[r²SCAN+D4] intermetallic TiRh3 (Pm-3m): cell length a = 3.810 Å [measured: a = 3.823 Å (AuCu3 type, alloys with 73 to 80 at.% Rh)]
[r²SCAN+rVV10] barium zirconium sulfide Ba2ZrS4 (I4/mmm): Pugh's ratio B/G = 1.95, longitudinal sound velocity vL = 4.99 km s⁻¹, shear wave velocity = 2.75 km s⁻¹, average acoustic velocity = 3.07 km s⁻¹, Debye temp. = 302 K, κ_min = 0.64 W m-1 K-1
[r²SCAN+rVV10] BaSrGeS4 (P2_1/m): effective hole mass parallel to b = 0.30 m_0, hole effective mass at 11 degrees from the direction perpendicular to the bc plane = 3.8 m_0, effective mass of holes at 11° to the c-axis = 7.7 m_0
[r²SCAN shifted to the HSE06 gap] lithium cerium mercury selenide Li2CeHgSe4 (P2/m): n(589 nm) at 17° from the a axis = 2.73, n at 589 nm along the indicatrix axis 38° from the crystallographic c axis = 3.34, real part of the refractive index for E ∥ b at 589 nm = 3.56
[DFT (r2SCAN)] orthorhombic TiNiSi (Pnma), (013) surface, no spin: surface energy per unit area = 2.47 J/m^2
[r²SCAN+rVV10] (100)-oriented CuIn2PSe2 surface (I-4m2), terminated by CuIn2PSe2 over CuIn2PSe2: workfunction = 4.49 eV
[r²SCAN+rVV10] AuSe2Br6 (P-1): magnetic moment per atom = 0.00 μB/atom
[HSE06+BSE] CN (Pnnm), -1.5% biaxial strain in the (010) plane: real part of the complex refractive index at 589 nm with excitonic effects = 2.283 [measured: CN (Pbca): refractive index 1.462 (film, at 670 nm, 100 K, two-laser interferometry)]
[DFT (r2SCAN)] Sr5GeP2 (Pnma): ΔHf = -0.99 eV atom⁻¹
[DFT (r2SCAN)] intermetallic MgZn3Ga (P2_1/m): zinc 3d density of states at the Fermi energy per eV per zinc atom = 0.007, gallium 4s density of states at the Fermi energy per eV per gallium atom = 0.065, gallium 4p density of states at the Fermi energy per eV per gallium atom = 0.37
[hybrid DFT (HSE06)] AgPbAsS3 (P21/c), Tl on Pb's site (remark: further charges may be stable): E(1+/1-) - E_VBM = 0.35 eV, E_CBM - E(1+/1-) = 1.74 eV
[r²SCANh] hexagonal perovskite Ba3MgSb2O9 (remark: without LO-TO splitting): highest phonon wavenumber at q = 0 (without LO–TO splitting) = 783 cm⁻¹
[DFT (r2SCAN)] silver cadmium sulfide Ag2CdS4 (I4_1/a): volume = 20.2 Å³/atom
[r²SCAN+SOC] vanadium palladium nickel germanide VPdNi2Ge2 (P4mm): N(E) within ~0.2 eV of EF = 0.864 states/eV per atom
[r²SCAN+rVV10 and r²SCAN] InSnAsSe (P3m1): Fröhlich α (electrons) = 0.131, electron polaron stabilization energy = 3.3 meV, electron-polaron mass m_pol = 0.13 m_0, αh = 0.190, polaron binding energy for holes = 4.8 meV, hole-polaron mass m_pol = 0.22 m_0
[hybrid DFT (HSE06)] tungstenite (tungsten disulfide) (P6_3/mmc), V_W-V_S pair: net spin moment at charge 0 = 0 Bohr magnetons
[DFT (r2SCAN)] titanium niobium aluminum boride TiNb2AlB8 (P6/mmm): volume = 8.9 Å³/atom
[r²SCAN+rVV10] manganese sulfide Mn5S8 (F-43m): maximum atomic magnetic moment μ_max = 3.91 Bohr magnetons, saturation magnetization = 0.43 T, unsigned degree of spin polarisation at EF = 100 %, min(E_non-FM) − EFM = -7 meV per magnetic atom
[DFT (r2SCAN)] calcium palladium silver antimonide Ca2Pd4AgSb3 (P-4m2): unscreened free-carrier plasma energy ħω_p = 4.18 eV, minimum unscreened plasma energy over polarizations = 3.35 eV, lowest volume plasmon energy Ep = 12.37 eV, localised surface plasmon Q factor (−ε1/ε2) for 633 nm light = 0.56, solar energy absorption of an opaque layer = 43 %, visible light transmission (VLT) through a 10 nm film = 47 %
[r²SCAN+rVV10] strontium rhodium iodide Sr4RhI3 (P2/c): mean Bader basin volume V_Bader of Sr = 22.7 Å³, mean Bader basin volume V_Bader of Rh = 48.6 Å³, mean Bader basin volume V_Bader of I = 53.8 Å³
[hybrid DFT (HSE06)] potassium copper bromide KCuBr2 (Cmcm): calculated minimum direct energy gap = 3.15 eV, calculated Eg (with SOC) = 3.11 eV
[r²SCAN+U] Mn6SbO12 (R-3): saturation magnetization = 1.34 T, spin polarization at EF = 100 %
[DFT (r2SCAN)] intermetallic Zr4Co4NiPd (Pmmn), superlattice period 2 + 2: ρ_calc = 8.248 g/cm^3, mean nearest-neighbour distance = 2.412 Å, cell length a = 4.070 Å, b-axis length = 5.137 Å, lattice parameter c = 14.75 Å, avg. distance from Ni to its 4 NNs = 2.493 Å
[DFT (r2SCAN)] K3HoSi2O7 (P6_3/mcm): me* (DOS) = 0.57 m_0, CB effective density of states at 300 K = 1.1e+19 per cm³, ΔE to next CB = 0.54 eV, hole effective mass mp* = 2.2 m_0, hole DOS mass mdh = 2.5 m_0, valence band effective density of states Nv at 300 K = 9.8e+19 per cm³
[DFT (r2SCAN)] intermetallic NiCu5Zn2 (Pbam): imaginary part of the interband dielectric function at 0.5 eV = 142, imaginary part of the interband dielectric function at 0.75 eV = 49, imaginary part of the interband dielectric function at 1 eV = 26, imaginary part of the interband dielectric function at 1.25 eV = 18, imaginary part of the interband dielectric function at 1.5 eV = 19, imaginary part of the interband dielectric function at 2 eV = 15
[DFT (r2SCAN)] Na3BN2 (P2_1/c): ΔHf = -0.65 eV atom⁻¹
[r²SCAN+rVV10] silver iron gallium telluride AgFe2GaTe4 (I-42m): volume = 28.7 Å³/atom
[r²SCAN with HSE06 band edges] YSi on a Ge (100) substrate: n-type Schottky barrier height = 0.24 eV, p-type Schottky barrier height = 0.41 eV
[r²SCAN with spin–orbit coupling] Mg2TeS (R3m), hole carriers: peak relaxation-time-normalized power factor at 300 K = 7.0 ×10¹⁰ W/(m K² s), peak relaxation-time-normalized power factor at 600 K = 13 ×10¹⁰ W/(m K² s), peak relaxation-time-normalized power factor at 900 K = 18 ×10¹⁰ W/(m K² s)
[HSE06+BSE] calcium metaniobate (CaNb2O6) (C2/m): binding energy of the lowest Q = 0 exciton = 1.234 eV, energy of the first bright exciton = 4.506 eV, real part of the complex refractive index at 589 nm with excitonic effects = 2.080 [measured: CaNb2O6 (fersmite, Pbcn): refractive index 2.18 (single crystal, greatest principal value)]
[DFT (r2SCAN)] intermetallic Rh3CuGa2 (P-3m1): average imaginary part of the interband relative permittivity (800–2500 nm) = 21
[r²SCAN with spin–orbit coupling] TaSbF10 (P-1), electrons: thermoelectric power (TEP) at 600 K with doping of 1e+18 per cubic centimetre = -624 μV K⁻¹, thermoelectric power (TEP) at 600 K with doping of 1e+19 per cubic centimetre = -426 μV K⁻¹, thermoelectric power (TEP) at 600 K with doping of 1e+20 per cubic centimetre = -233 μV K⁻¹, thermoelectric power (TEP) at 600 K with doping of 1e+21 per cubic centimetre = -70 μV K⁻¹